Tables give the electron affinity of thallium as 0.32 eV. In the gas phase, lead has an electron affinity of 0.36 eV as a free atom.